Computed values

compound & space group & system & experimental value & method & magnetic moment [Bohr magnetons per atom] \\
\hline
L12 Fe₃Ni & Pm3̄m, #221 & - & - & LDA & 1.89 \\
D022 Pt₃V & - & under biaxial strain of +3% in the (100) plane & unstrained Pt3V (I4/mmm): saturation moment per atom 0.025 μB (4.2 K, high-field magnetization to 150 kOe) & LDA & 0.10 \\